Computed values

Formula; Symmetry; observed; Method; Remark; Result
CeLa3Rb4S8; R-3m, no. 166; -; r2SCAN+rVV10; -; "energy above hull 0.0 meV/atom; cohesive energy 4.99 eV/atom; density 3.97 g/cm³"
CaRuB2O6; R-3, no. 148; -; r2SCAN; -; "energy above hull 69 meV/atom; cohesive energy 6.12 eV/atom; density 4.06 g/cm³"
YTb2Na3Te6; C2/m, no. 12; -; r2SCAN+rVV10; 4f levels left out; "energy above hull 0.0 meV/atom; density 5.51 g/cm³; formation energy with spin-orbit coupling -1.562 eV/atom"
CuCsTeBr6; C2, no. 5; -; r2SCAN+rVV10; -; "energy above hull 94 meV/atom; cohesive energy 2.54 eV/atom; density 4.10 g/cm³; formation energy with spin-orbit coupling -0.726 eV/atom"
HfHgCsTe3; P-1, no. 2; -; r2SCAN+rVV10; -; "energy above hull 9 meV/atom; cohesive energy 3.50 eV/atom; density 6.80 g/cm³; formation energy with spin-orbit coupling -0.884 eV/atom"
LiFeCO7S; P2_1, no. 4; -; r2SCAN+U; -; "energy above hull 64 meV/atom; density 2.29 g/cm³"
U2SrNa2O7; I4/mmm, no. 139; -; r2SCAN+U; -; "energy above hull 31 meV/atom; density 6.36 g/cm³"
SnCs2Br5Cl; I4mm, no. 107; -; r2SCAN+rVV10; -; "energy above hull 2 meV/atom; cohesive energy 3.05 eV/atom; density 4.43 g/cm³; formation energy with spin-orbit coupling -1.524 eV/atom"
AuPS2; Pm, no. 6; -; r2SCAN+rVV10; -; "energy above hull 23 meV/atom; cohesive energy 3.52 eV/atom; density 5.53 g/cm³; formation energy with spin-orbit coupling -0.135 eV/atom"
WO2F; Pc, no. 7; -; r2SCAN+U; -; "energy above hull 0.0 meV/atom; density 6.73 g/cm³"
Rb2VO8P2; P2_12_12_1, no. 19; -; r2SCAN+U; -; "energy above hull 0.0 meV/atom; density 3.27 g/cm³"
SrAgTaS4; P21/m; -; r2SCAN+rVV10; -; "energy above hull 74 meV/atom; cohesive energy 4.91 eV/atom; density 4.96 g/cm³; formation energy with spin-orbit coupling -1.226 eV/atom"
LaVO2(IO3)4·H2O; P2_1, no. 4; -; r2SCAN; -; "energy above hull 11 meV/atom; cohesive energy 3.79 eV/atom; density 4.81 g/cm³; formation energy with spin-orbit coupling -1.131 eV/atom"
ErNdLi2Se4; P2/m, no. 10; -; r2SCAN; 4f levels left out; "energy above hull 7 meV/atom; density 5.59 g/cm³"
Cs4Co3F10; P-1; -; r2SCAN+U; -; "energy above hull 0.0 meV/atom; density 4.77 g/cm³"
pre-perovskite lead titanate; -; "PbTiO3 (P4mm): formation enthalpy -1194 kJ/mol (298 K, Kubaschewski's thermochemical tables); PbTiO3 (tetragonal, P4mm): density 7.94 g/cm³ (calculated from crystal structure)"; r2SCAN; -; "energy above hull 5 meV/atom; cohesive energy 5.74 eV/atom; density 6.84 g/cm³; formation energy with spin-orbit coupling -2.480 eV/atom"